Measured properties

Task: give the experimental result for BaNpO3 (cubic perovskite, Pm-3m, 5 atoms per cell).
Answer: volume of the unit cell 82.71 Å³, or 16.54 Å³ per atom

Q: What volume of the unit cell has been measured for H7CNO (Pbca, 80 atoms per cell, 4 K, diffraction)?
A: 641.1 Å³, or 8.01 Å³ per atom.